First-principles data

Compound & Symmetry & System & Theory & Remark & Result & expt. \\
\hline
Si3C2Ge & Cm, #8 & +1.5% biaxial strain in the (001) plane, other dimensions held & LDA & - & density of states within about 0.4 eV of the Fermi energy 0.139 states/eV per atom; strain energy Es 6.325 meV atom⁻¹; average in-plane stress (σxx + σyy)/2 (tensile > 0) 5.059 GPa & - \\
SrHfCu4Al2 & P-6m2 & - & r²SCAN & - & density of states within about 0.4 eV of the Fermi energy 0.442 states/eV per atom & - \\
VNb4C5 & C2/m, #12 & S incorporated on the C sublattice (next to 4 Nb and 2 V), 1 in 15 & r²SCAN & - & density of states within about 0.4 eV of the Fermi energy 0.401 states/eV per atom & - \\
Ti2FePtN & Cmmm & - & r²SCAN & doubtful: the average over energy may be far from the value at the Fermi level itself, and can even change the other way & density of states within about 0.4 eV of the Fermi energy 0.630 states/eV per atom & - \\
Ga2InSb3 & C2, #5 & Mg incorporated on the In sublattice, 1 in 6 & PBEsol & - & density of states within about 0.4 eV of the Fermi energy 0.384 states/eV per atom & - \\
Sn4GaMg3Sr2 & P-4m2, #115 & - & HSE06 & - & density of states within about 0.4 eV of the Fermi energy 0.220 states/eV per atom & - \\
Ni5O8 & R-3m, #166 & Cl incorporated on the O sublattice (3-fold site), 1 in 16 & PBEsol & doubtful: the cells may be in different spin or electronic states, so their differences needn't come from the stated change & density of states within about 0.4 eV of the Fermi energy 0.519 states/eV per atom; spin polarization near EF 17.65 %; M_tot per cell 4.855 μ_B; largest local magnetic moment (spin contribution) 1.427 μ_B & - \\
Sn2Ge5 & P-1 & Sb substituting for Ge (site 2 of 5), 1 in 20 & PBEsol & - & density of states within about 0.4 eV of the Fermi energy 0.180 states/eV per atom & - \\
Bi2Pd4Sr & I4/mcm, #140 & neutral Pd-on-Bi antisite, 28-atom cell & PBEsol & - & density of states within about 0.4 eV of the Fermi energy 0.516 states/eV per atom & - \\
Co2AlTi & P4/mmm, #123 & - & r²SCAN & - & density of states within about 0.4 eV of the Fermi energy 0.319 states/eV per atom; spin polarization near EF 84.50 %; highest zone-center phonon frequency of the computed cell 364.8 cm^-1; largest local magnetic moment (spin contribution) 0.884 μ_B & Co2AlTi (Fm-3m): ordered moment = 0.35 μB (for Co) \\
CrSe & P63/mmc, #194 & - & LDA & - & density of states within about 0.4 eV of the Fermi energy 0.848 states/eV per atom; spin polarization near EF 15.99 %; largest local magnetic moment (spin contribution) 2.934 μ_B & ordered moment = 2.9 μB (powder, for Cr, in the basal plane, neutron diffraction) \\
Cd3Zn3Ru & C2/m, #12 & - & PBEsol & - & density of states within about 0.4 eV of the Fermi energy 0.385 states/eV per atom; Voigt–Reuss–Hill shear modulus 43.86 GPa; isotropic Young's modulus in the Voigt–Reuss–Hill (VRH) scheme 115.2 GPa; highest zone-center phonon frequency of the computed cell 231.6 cm^-1; ΔH_mix relative to RuZn6 (Fm-3m) and RuCd6 (Fm-3m) 67.38 meV atom⁻¹; Poisson's ratio νH in the Hill approximation 0.313 & - \\